orthorhombic Ga2MgSe4 (#63)
functional: rMS-RPBEl
computed band gap: 0.00 eV
measured: Ga2MgSe4 (defect chalcopyrite-like, tetragonal, I-4): band gap = 2.96 eV (powder, 300 K, UV-Vis-NIR diffuse reflectance)